{"formula": "HgZn2SeTe2", "sg": "I-4m2", "xc": "GGA-PBEsol", "lowest optical phonon frequency at Γ (imaginary shown as negative) [cm⁻¹]": 27.83, "Tr(κL)/3 at 300 K [W/(m·K)]": 1.824, "300 K lattice thermal conductivity (LTC) transverse to the c axis [W/(m·K)]": 2.229, "average lattice thermal conductivity of the isotopically pure crystal at 300 K [W/(m·K)]": 1.844}
{"formula": "cesium silver antimony chloride double perovskite", "sg": "Fm-3m", "case": "at 2 GPa", "xc": "GGA-PBEsol", "lowest optical phonon frequency at Γ (imaginary shown as negative) [cm⁻¹]": 17.17}
{"formula": "VMo3N4", "sg": "P-6m2", "xc": "GGA-PBEsol", "lowest optical phonon frequency at Γ (imaginary shown as negative) [cm⁻¹]": 117.8, "phonon-limited in-plane resistivity ρab at 300 K [μΩ·cm]": 24.10, "phonon contribution to the c-axis resistivity at 300 K [μΩ·cm]": 36.12, "λep": 0.814, "electron mean free path (EMFP) at 300 K [nm]": 3.627}
{"formula": "w-boron nitride", "xc": "GGA-PBE", "lowest optical phonon frequency at Γ (imaginary shown as negative) [cm⁻¹]": 475.1}
{"formula": "AuCu3-type ScGa3", "case": "-0.75% biaxial strain in the (111) plane", "xc": "r2SCAN meta-GGA", "lowest optical phonon frequency at Γ (imaginary shown as negative) [cm⁻¹]": 126.8}
{"formula": "2H-copper scandium oxide", "xc": "PET-OMAD-S (machine-learned potential)", "lowest optical phonon frequency at Γ (imaginary shown as negative) [cm⁻¹]": 32.02}
{"formula": "InAlP2", "sg": "P3m1", "xc": "PET-MAD-S 1.6+D3(BJ) (machine-learned potential)", "lowest optical phonon frequency at Γ (imaginary shown as negative) [cm⁻¹]": 77.22, "Tr(κL)/3 at 300 K [W/(m·K)]": 39.86, "300 K lattice thermal conductivity (LTC) transverse to the c axis [W/(m·K)]": 45.58, "κL along the c axis at 300 K [W/(m·K)]": 28.42, "average lattice thermal conductivity of the isotopically pure crystal at 300 K [W/(m·K)]": 40.02}
{"formula": "Y2ScInN4", "sg": "R-3m", "xc": "PET-OMat-S (machine-learned potential)", "lowest optical phonon frequency at Γ (imaginary shown as negative) [cm⁻¹]": 89.78, "Tr(κL)/3 at 300 K [W/(m·K)]": 7.182, "300 K lattice thermal conductivity (LTC) transverse to the c axis [W/(m·K)]": 8.142, "κL along the c axis at 300 K [W/(m·K)]": 5.262, "average lattice thermal conductivity of the isotopically pure crystal at 300 K [W/(m·K)]": 7.185}
{"formula": "ordered Hf0.25Zr0.75N", "sg": "P4/mmm", "xc": "r2SCAN meta-GGA", "lowest optical phonon frequency at Γ (imaginary shown as negative) [cm⁻¹]": 122.6}
{"formula": "YTiGa", "sg": "P4/nmm", "xc": "PET-OMat-S (machine-learned potential)", "lowest optical phonon frequency at Γ (imaginary shown as negative) [cm⁻¹]": 92.58}
{"formula": "Hg2STe", "sg": "P-4m2", "xc": "GGA-PBEsol", "lowest optical phonon frequency at Γ (imaginary shown as negative) [cm⁻¹]": 16.81}
{"formula": "CsCl-type PdCu", "case": "-2.4% biaxial strain in the (001) plane", "xc": "MEAM (force field)", "lowest optical phonon frequency at Γ (imaginary shown as negative) [cm⁻¹]": 168.9}
{"formula": "fluorite-type strontium chloride", "xc": "GGA-PBEsol", "lowest optical phonon frequency at Γ (imaginary shown as negative) [cm⁻¹]": 141.3, "Tr(κL)/3 at 300 K [W/(m·K)]": 2.791, "average lattice thermal conductivity of the isotopically pure crystal at 300 K [W/(m·K)]": 2.813, "experimental value": "thermal conductivity 2.3 W/(m K) (300 K)"}
{"formula": "HfZrCO", "sg": "P3m1", "xc": "SevenNet-l3i5 (machine-learned potential)", "lowest optical phonon frequency at Γ (imaginary shown as negative) [cm⁻¹]": 124.1}
{"formula": "ZrW4N5", "sg": "I4/m", "xc": "MACE-MPA-0 (machine-learned potential)", "lowest optical phonon frequency at Γ (imaginary shown as negative) [cm⁻¹]": -54.79}
{"formula": "PbMgSeTe", "sg": "R3m", "xc": "DFT-LDA", "lowest optical phonon frequency at Γ (imaginary shown as negative) [cm⁻¹]": 66.16}
{"formula": "fluorite CdF2", "sg": "Fm-3m", "case": "at 3 GPa", "xc": "GGA-PBEsol", "lowest optical phonon frequency at Γ (imaginary shown as negative) [cm⁻¹]": 240.6, "Tr(κL)/3 at 300 K [W/(m·K)]": 5.700, "average lattice thermal conductivity of the isotopically pure crystal at 300 K [W/(m·K)]": 5.724, "experimental value": "CdF2 (Fm-3m) at ambient pressure: thermal conductivity 4.4 W/(m K) (300 K, steady-state longitudinal heat flow)"}
{"formula": "TiTa2VC4", "sg": "P4/mmm", "xc": "MACE-MPA-0 (machine-learned potential)", "lowest optical phonon frequency at Γ (imaginary shown as negative) [cm⁻¹]": 126.0}
{"formula": "K4BeSb2", "sg": "R-3m", "xc": "GGA-PBEsol", "lowest optical phonon frequency at Γ (imaginary shown as negative) [cm⁻¹]": 27.63}
{"formula": "PbSb2O6", "sg": "P-31m", "xc": "DFT-LDA", "lowest optical phonon frequency at Γ (imaginary shown as negative) [cm⁻¹]": 83.70}
{"formula": "ordered AlP0.6As0.4", "sg": "R3m", "case": "+2% uniaxial strain along [0001], other dimensions held", "xc": "MACE-MPA-0 (machine-learned potential)", "lowest optical phonon frequency at Γ (imaginary shown as negative) [cm⁻¹]": 63.91}
{"formula": "MoSiC2", "sg": "P-4m2", "xc": "GGA-PBEsol", "lowest optical phonon frequency at Γ (imaginary shown as negative) [cm⁻¹]": -47.63}
{"formula": "hexagonal InGaO3", "case": "+1.5% uniaxial strain along [0001]", "xc": "GGA-PBEsol", "lowest optical phonon frequency at Γ (imaginary shown as negative) [cm⁻¹]": 81.96, "mean high-frequency relative permittivity": 4.574, "long-wavelength index of refraction (isotropic average)": 2.139}
{"formula": "TaW3", "sg": "Cmmm", "xc": "PET-MAD-S 1.6 (machine-learned potential)", "lowest optical phonon frequency at Γ (imaginary shown as negative) [cm⁻¹]": 87.28}